First-principles data

As measured, Cu3Se4Ta (P-43m) has a band gap of 2.35 eV. Within r2SCANh, sulvanite-type Cu3Se4Ta is found to have a theoretical band gap of 2.4 eV.
BrCuSe2 (space group P21/c, no. 14) was studied in r2SCAN+rVV10, where its mass per unit volume equals 5.00 g/cm3, its decomposition energy ΔE_d (compound minus competing phases) equals -23 meV per atom and its cohesive energy per atom equals 2.99 eV atom⁻¹.